| Crystal | Symmetry | Case | Theory | Remark | Result | experiment |
|---|---|---|---|---|---|---|
| ZnGe<sub>2</sub>O<sub>5</sub> | C2/c, monoclinic | - | r2SCAN meta-GGA | - | a 7.229 Å; cell length b 8.133 Å; c-axis length 7.081 Å; crystallographic density D<sub>x</sub> 5.322 g/cc; mean distance to the closest neighbouring atom 1.801 Å; cell angle beta (conventional cell) 119.4 degrees | - |
| Mg3N2 | R-3c | - | r2SCAN meta-GGA | - | a 5.378 Å; c-axis length 14.25 Å; crystallographic density D<sub>x</sub> 2.817 g/cc; mean distance to the closest neighbouring atom 2.086 Å; shortest Mg–neighbor distance in the first coordination shell 2.086 Å; distance from Mg to its farthest first-shell neighbor 2.196 Å | Mg3N2 (cubic, Ia-3): density = 2.71 g/cm³ (298 K) |
| C<sub>2</sub>H<sub>18</sub>CdN<sub>2</sub>O<sub>12</sub>S<sub>2</sub> | P-1, triclinic | at 0.5 GPa | rVV10 | - | a 6.928 Å; cell length b 7.216 Å; c-axis length 7.390 Å; crystallographic density D<sub>x</sub> 2.200 g/cc; mean distance to the closest neighbouring atom 1.194 Å; shortest Cd–neighbor distance in the first coordination shell 2.303 Å | C2H18CdN2O12S2 (P-1): a = 6.911, b = 7.306, c = 7.363 Å (single crystal, 293 K, single-crystal X-ray diffraction, on the paper's own axes) |
| H<sub>3</sub>SI | R3m, rhombohedral | - | HSE06+D3 | - | a 5.813 Å; c-axis length 9.579 Å; crystallographic density D<sub>x</sub> 2.879 g/cc; mean distance to the closest neighbouring atom 1.600 Å; mean separation ⟨d⟩ between iodine and its 3 closest neighbors 2.467 Å | - |
| WMo2O8 | P-3m1 | - | r²SCAN+rVV10 | - | a 5.654 Å; c-axis length 5.983 Å; crystallographic density D<sub>x</sub> 5.050 g/cc; mean distance to the closest neighbouring atom 1.790 Å | - |
| Fr<sub>2</sub>NaTlF<sub>6</sub> | Fm-3m, cubic | O<sub>F</sub>, 16.7% O | r2SCAN meta-GGA | - | a 9.100 Å; average distance from the dopant site to its 2 nearest neighbors 2.332 Å; volume change per atom -0.160 % | - |
| C15 TiCo2 | Fd-3m | Sc substituting for Co, 1 in 16 | r2SCAN meta-GGA | - | a 6.661 Å; average distance from the dopant site to its 6 nearest neighbors 2.418 Å; volume change per atom 3.801 % | - |
| 211 MAX phase Ta<sub>2</sub>AlC | - | - | vdW-DF-cx | - | a 3.073 Å; c-axis length 13.885 Å | a = 3.075, c = 13.83 Å |
| PtPd<sub>3</sub>Te<sub>8</sub> | P-3m1, trigonal | - | r2SCAN meta-GGA | - | a 4.061 Å; c-axis length 21.25 Å | - |
| LaRhSn<sub>5</sub> | P4/mmm, tetragonal | In<sub>Sn</sub> (11-fold site), 1 in 20 | r2SCAN meta-GGA | doubtful: the cells may differ in a second way, such as a distortion that only some of them made, so their differences needn't come from the stated change | a 4.691 Å; c-axis length 7.910 Å; average distance from the dopant site to its 11 nearest neighbors 3.205 Å; volume change per atom 0.329 % | - |
| ordered Mg<sub>0.125</sub>Cd<sub>0.75</sub>Hg<sub>0.125</sub>Te | Pm, monoclinic | P<sub>Te</sub> (site 7 of 8), 1 in 16 | r2SCAN meta-GGA | - | a 7.925 Å; cell length b 4.604 Å; c-axis length 15.29 Å; average distance from the dopant site to its 4 nearest neighbors 2.512 Å; volume change per atom -2.208 % | - |
| U<sub>2</sub>Pd<sub>2</sub>Sn | P4/mbm, tetragonal | - | DFT (PBEsol) | - | a 7.421 Å; c-axis length 3.823 Å; crystallographic density D<sub>x</sub> 12.74 g/cc; mean distance to the closest neighbouring atom 2.816 Å | a = 7.603 Å (X-ray diffraction) |
| TaCoAg | Cmcm | +0.8% uniaxial strain along [010] | r2SCAN meta-GGA | - | a 2.938 Å; cell length b 16.10 Å; c-axis length 3.901 Å; crystallographic density D<sub>x</sub> 12.52 g/cc; mean distance to the closest neighbouring atom 2.520 Å; shortest Ag–neighbor distance in the first coordination shell 2.565 Å | - |
| ordered CaSe<sub>0.5</sub>Te<sub>0.5</sub> | R-3m, rhombohedral | - | r2SCAN meta-GGA | - | a 4.348 Å; c-axis length 21.39 Å; crystallographic density D<sub>x</sub> 4.078 g/cc; mean distance to the closest neighbouring atom 3.047 Å; mean separation ⟨d⟩ between tellurium and its 6 closest neighbors 3.147 Å | - |
| C<sub>7</sub>H<sub>6</sub>ClNO<sub>2</sub> | P-1, triclinic | - | HSE06+D3 | - | a 3.820 Å; cell length b 5.644 Å; c-axis length 17.29 Å; crystallographic density D<sub>x</sub> 1.580 g/cc; mean distance to the closest neighbouring atom 1.197 Å; shortest H–neighbor distance in the first coordination shell 1.080 Å | a = 3.872, b = 5.807, c = 17.372 Å (single crystal, 293 K, single-crystal X-ray diffraction, on the paper's own axes) |
| ordered Mg<sub>0.8</sub>Zn<sub>0.2</sub>O | I4/mmm, tetragonal | +1.2% biaxial strain in the (001) plane | r2SCAN meta-GGA | - | a 3.016 Å; c-axis length 20.89 Å; crystallographic density D<sub>x</sub> 4.242 g/cc; mean distance to the closest neighbouring atom 2.082 Å; shortest O–neighbor distance in the first coordination shell 2.072 Å; distance from O to its farthest first-shell neighbor 2.133 Å | - |
| karrooite (magnesium dititanate) | - | - | PBE+D3 | - | a 3.731 Å; cell length b 9.750 Å; c-axis length 10.034 Å | a = 3.739, b = 9.719, c = 10.016 Å (powder XRD, on the paper's own axes) |
| Nb<sub>2</sub>MoO<sub>8</sub> | P1, triclinic | - | r2SCAN meta-GGA | - | a 3.855 Å; cell length b 3.983 Å; c-axis length 10.27 Å; crystallographic density D<sub>x</sub> 4.393 g/cc; mean distance to the closest neighbouring atom 1.824 Å; shortest O–neighbor distance in the first coordination shell 1.717 Å | - |
| CaIrGaSn | Cmc2<sub>1</sub>, orthorhombic | As<sub>Sn</sub>, 1 in 8 | r2SCAN meta-GGA | - | a 4.257 Å; cell length b 10.62 Å; c-axis length 7.228 Å; average distance from the dopant site to its 12 nearest neighbors 3.032 Å; volume change per atom -1.027 % | - |
| Rb<sub>2</sub>Al<sub>2</sub>BiAsH<sub>2</sub> | Pm, monoclinic | -0.8% uniaxial strain along [010] | HSE06 hybrid DFT | - | a 7.019 Å; cell length b 12.81 Å; c-axis length 7.404 Å; crystallographic density D<sub>x</sub> 4.082 g/cc; mean distance to the closest neighbouring atom 2.175 Å; shortest Al–neighbor distance in the first coordination shell 1.657 Å | - |
| Ga3Al5P5As3 | Cm | Cd substituting for Ga (site 3 of 3), 1 in 6 | r2SCAN meta-GGA | - | a 25.95 Å; cell length b 3.907 Å; c-axis length 6.832 Å; average distance from the dopant site to its 4 nearest neighbors 2.563 Å; volume change per atom 1.170 % | - |
| CrB-type ScSi | Cmcm | - | vdW-DF3-opt2 | - | a 3.967 Å; cell length b 9.852 Å; c-axis length 3.652 Å | a = 3.988, b = 9.882, c = 3.659 Å (powder, experimental cell quoted from ICSD 42946, on the paper's own axes) |
| ordered AgSnSi<sub>0.5</sub>Ge<sub>0.5</sub>Se<sub>4</sub> | C2, monoclinic | -3% biaxial strain in the (010) plane | r2SCAN meta-GGA | - | a 8.613 Å; cell length b 10.99 Å; c-axis length 8.565 Å; crystallographic density D<sub>x</sub> 4.857 g/cc; mean distance to the closest neighbouring atom 2.424 Å; shortest Ge–neighbor distance in the first coordination shell 2.371 Å | - |
| In<sub>2</sub>Au<sub>4</sub>SbBi | Fmmm, orthorhombic | - | DFT (PBEsol) | - | a 8.037 Å; cell length b 8.061 Å; c-axis length 11.42 Å; crystallographic density D<sub>x</sub> 12.11 g/cc; mean distance to the closest neighbouring atom 2.826 Å | - |
| AgZnVO<sub>4</sub> | I-4, tetragonal | - | HSE06 hybrid DFT | - | a 5.174 Å; c-axis length 8.190 Å; crystallographic density D<sub>x</sub> 4.365 g/cc; mean distance to the closest neighbouring atom 1.837 Å; shortest Ag–neighbor distance in the first coordination shell 2.394 Å; distance from Ag to its farthest first-shell neighbor 2.394 Å | - |
| YSc<sub>3</sub>Pd<sub>8</sub>Cu<sub>4</sub> | Immm, orthorhombic | - | r2SCAN meta-GGA | - | a 5.802 Å; cell length b 7.433 Å; c-axis length 11.62 Å; crystallographic density D<sub>x</sub> 8.811 g/cc; mean distance to the closest neighbouring atom 2.731 Å; shortest Cu–neighbor distance in the first coordination shell 2.707 Å | - |
| Cu<sub>3</sub>Sn | Pm-3m, cubic | - | r2SCAN meta-GGA | - | a 3.830 Å; crystallographic density D<sub>x</sub> 9.147 g/cc; mean distance to the closest neighbouring atom 2.708 Å; mean separation ⟨d⟩ between copper and its 12 closest neighbors 2.708 Å | Cu3Sn (phase not stated): density = 8.9 g/cm³ (298 K) |
| Ba<sub>2</sub>Pt<sub>3</sub>PdGa<sub>4</sub> | C222, orthorhombic | Sn<sub>Ga</sub> (site 3 of 3), 1 in 12 | DFT (PBEsol) | - | a 6.261 Å; cell length b 6.497 Å; c-axis length 10.21 Å; average distance from the dopant site to its 5 nearest neighbors 2.711 Å; volume change per atom 1.519 % | - |
| ordered In<sub>0.25</sub>Al<sub>0.75</sub>P<sub>0.25</sub>As<sub>0.75</sub> | P3m1, trigonal | - | r2SCAN meta-GGA | - | a 4.037 Å; c-axis length 13.34 Å; crystallographic density D<sub>x</sub> 3.982 g/cc; mean distance to the closest neighbouring atom 2.466 Å | - |
| silver gallium disulfide (AgGaS<sub>2</sub>) | P3m1, trigonal | - | r2SCAN meta-GGA | - | a 3.569 Å; c-axis length 6.846 Å; crystallographic density D<sub>x</sub> 5.315 g/cc; mean distance to the closest neighbouring atom 2.444 Å; minimum distance from Ag to any other atom 2.426 Å | AgGaS2 (chalcopyrite, I-42d): density = 4.72 g/cm³ (X-ray) |
| Li<sub>5</sub>NBr<sub>2</sub> | Immm, orthorhombic | +3% biaxial strain in the (001) plane | HSE06 hybrid DFT | - | a 3.999 Å; cell length b 6.199 Å; c-axis length 11.57 Å; crystallographic density D<sub>x</sub> 2.415 g/cc; mean distance to the closest neighbouring atom 2.127 Å; shortest Li–neighbor distance in the first coordination shell 1.912 Å | Li5NBr2 (Immm): a = 6.024, b = 11.796, c = 3.907 Å (powder X-ray diffraction, on the paper's own axes) |
| LaCo3Pd2 | Cmmm | -1% uniaxial strain along [010] | r2SCAN meta-GGA | - | a 5.538 Å; cell length b 8.664 Å; c-axis length 4.071 Å; crystallographic density D<sub>x</sub> 8.985 g/cc; mean distance to the closest neighbouring atom 2.534 Å; shortest Co–neighbor distance in the first coordination shell 2.351 Å | - |